r²SCAN+rVV10 predicts that SrGa2Se4 (I422) has a B/G of 1.58, a longitudinal sound velocity of 3.71 km/s, a transverse sound velocity of 2.17 km/s, a mean sound velocity vm of 2.41 km/s, a Debye temp. of 240 K and a minimum lattice thermal conductivity κ_min of 0.50 W/m·K.
r2SCAN meta-GGA predicts that CaMgAu4Zn2 intermetallic (#166) (remark: metallic, and in good metals electrons carry most of the heat) has a B/G of 3.25, a longitudinal sound velocity of 3.05 km/s, a transverse sound velocity of 1.42 km/s, a mean sound velocity vm of 1.60 km/s, a Debye temp. of 180 K and a minimum lattice thermal conductivity κ_min of 0.47 W/m·K.
r2SCAN meta-GGA predicts that La3AlGe3 (lanthanum aluminum germanide) (#44) (remark: metallic, and in good metals electrons carry most of the heat) has a B/G of 1.63, a longitudinal sound velocity of 4.52 km/s, a transverse sound velocity of 2.63 km/s, a mean sound velocity vm of 2.91 km/s, a Debye temp. of 294 K and a minimum lattice thermal conductivity κ_min of 0.62 W/m·K.
Experiment gives CaIrO3 (Cmcm) a Debye temperature of 433 K (polycrystal, calorimetric, Cp/T against T^2 below 14 K). r2SCAN meta-GGA gives CaIrO3 (calcium iridate) (#182) (remark: metallic, and in good metals electrons carry most of the heat) a B/G of 2.58, a longitudinal sound velocity of 5.03 km/s, a transverse sound velocity of 2.54 km/s, a mean sound velocity vm of 2.85 km/s, a Debye temp. of 356 K and a minimum lattice thermal conductivity κ_min of 0.99 W/m·K.
r2SCAN meta-GGA predicts that Sc8CoAu2 intermetallic (#12) (remark: metallic, and in good metals electrons carry most of the heat) has a B/G of 1.89, a longitudinal sound velocity of 4.71 km/s, a transverse sound velocity of 2.62 km/s, a mean sound velocity vm of 2.92 km/s, a Debye temp. of 316 K and a minimum lattice thermal conductivity κ_min of 0.73 W/m·K.
r2SCAN meta-GGA predicts that Ba2Au3Zn4In intermetallic (#115) (remark: metallic, and in good metals electrons carry most of the heat) has a B/G of 4.10, a longitudinal sound velocity of 2.99 km/s, a transverse sound velocity of 1.28 km/s, a mean sound velocity vm of 1.45 km/s, a Debye temp. of 151 K and a minimum lattice thermal conductivity κ_min of 0.38 W/m·K.
r2SCAN meta-GGA gives InGaF6 (indium gallium fluoride) (#163) a B/G of 1.30, a longitudinal sound velocity of 4.33 km/s, a transverse sound velocity of 2.67 km/s, a mean sound velocity vm of 2.94 km/s, a Debye temp. of 376 K and a minimum lattice thermal conductivity κ_min of 0.99 W/m·K.
r2SCAN meta-GGA predicts that CaIr3Si2 (calcium iridium silicide) (#191) (remark: metallic, and in good metals electrons carry most of the heat) has a B/G of 1.84, a longitudinal sound velocity of 5.47 km/s, a transverse sound velocity of 3.07 km/s, a mean sound velocity vm of 3.42 km/s, a Debye temp. of 402 K and a minimum lattice thermal conductivity κ_min of 1.0 W/m·K.
In the lab, TiNi (P21/m) shows a Debye temperature of 356.5 K (polycrystal, calorimetric, relaxation calorimetry). r2SCAN meta-GGA predicts that nitinol austenite (remark: metallic, and in good metals electrons carry most of the heat) has a B/G of 5.06, a longitudinal sound velocity of 5.77 km/s, a transverse sound velocity of 2.28 km/s, a mean sound velocity vm of 2.59 km/s, a Debye temp. of 325 K and a minimum lattice thermal conductivity κ_min of 1.0 W/m·K.
r2SCAN meta-GGA gives Mg3Ni2Rh intermetallic (#164) (remark: metallic, and in good metals electrons carry most of the heat) a B/G of 1.72, a longitudinal sound velocity of 5.78 km/s, a transverse sound velocity of 3.30 km/s, a mean sound velocity vm of 3.67 km/s, a Debye temp. of 453 K and a minimum lattice thermal conductivity κ_min of 1.2 W/m·K.
r2SCAN meta-GGA predicts that Sr4HfZr3O12 (strontium hafnium zirconium oxide) (#2) has a B/G of 1.77, a longitudinal sound velocity of 6.89 km/s, a transverse sound velocity of 3.91 km/s, a mean sound velocity vm of 4.35 km/s, a Debye temp. of 539 K and a minimum lattice thermal conductivity κ_min of 1.4 W/m·K.
r2SCAN meta-GGA gives Ti3FeIr2 intermetallic (#123) (remark: metallic, and in good metals electrons carry most of the heat) a B/G of 2.19, a longitudinal sound velocity of 5.41 km/s, a transverse sound velocity of 2.88 km/s, a mean sound velocity vm of 3.22 km/s, a Debye temp. of 395 K and a minimum lattice thermal conductivity κ_min of 1.1 W/m·K.
r2SCAN meta-GGA gives Mg2Zn intermetallic (#140) (remark: metallic, and in good metals electrons carry most of the heat) a B/G of 3.35, a longitudinal sound velocity of 4.70 km/s, a transverse sound velocity of 2.17 km/s, a mean sound velocity vm of 2.45 km/s, a Debye temp. of 271 K and a minimum lattice thermal conductivity κ_min of 0.70 W/m·K.
r²SCAN+rVV10 predicts that Ba2ZnHfTe5 (barium zinc hafnium telluride) (#36) has a B/G of 1.85, a longitudinal sound velocity of 3.08 km/s, a transverse sound velocity of 1.73 km/s, a mean sound velocity vm of 1.92 km/s, a Debye temp. of 177 K and a minimum lattice thermal conductivity κ_min of 0.35 W/m·K.
r2SCAN meta-GGA gives Zn2HfO4 (zinc hafnium oxide) (#12) a B/G of 2.28, a longitudinal sound velocity of 5.02 km/s, a transverse sound velocity of 2.64 km/s, a mean sound velocity vm of 2.96 km/s, a Debye temp. of 377 K and a minimum lattice thermal conductivity κ_min of 1.1 W/m·K.
r²SCAN+U gives Bi5CoFe4O15 (bismuth cobalt iron oxide) (#1) a B/G of 2.54, a longitudinal sound velocity of 3.92 km/s, a transverse sound velocity of 1.99 km/s, a mean sound velocity vm of 2.23 km/s, a Debye temp. of 279 K and a minimum lattice thermal conductivity κ_min of 0.77 W/m·K.
r2SCAN meta-GGA gives TiCoNiRh intermetallic (#47) (remark: metallic, and in good metals electrons carry most of the heat) a B/G of 2.01, a longitudinal sound velocity of 6.18 km/s, a transverse sound velocity of 3.38 km/s, a mean sound velocity vm of 3.77 km/s, a Debye temp. of 483 K and a minimum lattice thermal conductivity κ_min of 1.3 W/m·K.
r2SCAN meta-GGA gives CaLa9Sn2 intermetallic (#123) (remark: metallic, and in good metals electrons carry most of the heat) a B/G of 1.76, a longitudinal sound velocity of 2.99 km/s, a transverse sound velocity of 1.70 km/s, a mean sound velocity vm of 1.89 km/s, a Debye temp. of 173 K and a minimum lattice thermal conductivity κ_min of 0.34 W/m·K.
r²SCAN+rVV10 gives ZrGeTe3Se (#36) a B/G of 1.51, a longitudinal sound velocity of 2.91 km/s, a transverse sound velocity of 1.73 km/s, a mean sound velocity vm of 1.91 km/s, a Debye temp. of 185 K and a minimum lattice thermal conductivity κ_min of 0.37 W/m·K.
r2SCAN meta-GGA gives Cu3ZnCr8Se16 (copper zinc chromium selenide) (#160) (remark: metallic, and in good metals electrons carry most of the heat) a B/G of 2.64, a longitudinal sound velocity of 4.59 km/s, a transverse sound velocity of 2.30 km/s, a mean sound velocity vm of 2.58 km/s, a Debye temp. of 282 K and a minimum lattice thermal conductivity κ_min of 0.69 W/m·K.
r2SCAN meta-GGA gives La3AgAl3 intermetallic (#12) (remark: metallic, and in good metals electrons carry most of the heat) a B/G of 1.95, a longitudinal sound velocity of 3.43 km/s, a transverse sound velocity of 1.89 km/s, a mean sound velocity vm of 2.11 km/s, a Debye temp. of 212 K and a minimum lattice thermal conductivity κ_min of 0.46 W/m·K.
r2SCAN meta-GGA gives Ca2YMg9 intermetallic (#166) (remark: metallic, and in good metals electrons carry most of the heat) a B/G of 1.62, a longitudinal sound velocity of 5.74 km/s, a transverse sound velocity of 3.34 km/s, a mean sound velocity vm of 3.71 km/s, a Debye temp. of 370 K and a minimum lattice thermal conductivity κ_min of 0.78 W/m·K.
r²SCAN+U gives Zn2NiSbO6 (#11) a B/G of 2.25, a longitudinal sound velocity of 6.50 km/s, a transverse sound velocity of 3.44 km/s, a mean sound velocity vm of 3.84 km/s, a Debye temp. of 528 K and a minimum lattice thermal conductivity κ_min of 1.6 W/m·K.
r2SCAN meta-GGA gives RhIr2InB (rhodium iridium indium boride) (#123) (remark: metallic, and in good metals electrons carry most of the heat) a B/G of 2.32, a longitudinal sound velocity of 5.13 km/s, a transverse sound velocity of 2.69 km/s, a mean sound velocity vm of 3.00 km/s, a Debye temp. of 370 K and a minimum lattice thermal conductivity κ_min of 1.0 W/m·K.
r²SCAN+rVV10 predicts that CuC4N10H10Br2 (#2) has a B/G of 1.66, a longitudinal sound velocity of 3.70 km/s, a transverse sound velocity of 2.14 km/s, a mean sound velocity vm of 2.38 km/s, a Debye temp. of 323 K and a minimum lattice thermal conductivity κ_min of 0.93 W/m·K.
r²SCAN+rVV10 gives C3BiH9 (#2) a B/G of 2.33, a longitudinal sound velocity of 2.03 km/s, a transverse sound velocity of 1.06 km/s, a mean sound velocity vm of 1.19 km/s, a Debye temp. of 162 K and a minimum lattice thermal conductivity κ_min of 0.49 W/m·K.
r2SCAN meta-GGA gives PdCuAg4 (C2/m) (remark: metallic, and in good metals electrons carry most of the heat) a B/G of 3.73, a longitudinal sound velocity of 3.98 km/s, a transverse sound velocity of 1.77 km/s, a mean sound velocity vm of 2.00 km/s, a Debye temp. of 236 K and a minimum lattice thermal conductivity κ_min of 0.66 W/m·K.
r2SCAN meta-GGA predicts that Na3In(PO4)2 (#12) has a B/G of 1.81, a longitudinal sound velocity of 6.13 km/s, a transverse sound velocity of 3.46 km/s, a mean sound velocity vm of 3.85 km/s, a Debye temp. of 502 K and a minimum lattice thermal conductivity κ_min of 1.4 W/m·K.
r2SCAN meta-GGA predicts that FeRh4Zn3 intermetallic (#47) (remark: metallic, and in good metals electrons carry most of the heat) has a B/G of 2.33, a longitudinal sound velocity of 5.50 km/s, a transverse sound velocity of 2.87 km/s, a mean sound velocity vm of 3.22 km/s, a Debye temp. of 404 K and a minimum lattice thermal conductivity κ_min of 1.1 W/m·K.
r2SCAN meta-GGA predicts that BaAg2O2 (barium silver oxide) (#141) has a B/G of 3.14, a longitudinal sound velocity of 3.71 km/s, a transverse sound velocity of 1.75 km/s, a mean sound velocity vm of 1.97 km/s, a Debye temp. of 222 K and a minimum lattice thermal conductivity κ_min of 0.57 W/m·K.
r2SCAN meta-GGA gives PdSb2O6 (#162) a B/G of 2.16, a longitudinal sound velocity of 5.82 km/s, a transverse sound velocity of 3.11 km/s, a mean sound velocity vm of 3.48 km/s, a Debye temp. of 448 K and a minimum lattice thermal conductivity κ_min of 1.3 W/m·K.
r²SCAN+U predicts that Ni2InSbO6 (R3) has a B/G of 2.22, a longitudinal sound velocity of 6.65 km/s, a transverse sound velocity of 3.52 km/s, a mean sound velocity vm of 3.94 km/s, a Debye temp. of 526 K and a minimum lattice thermal conductivity κ_min of 1.5 W/m·K.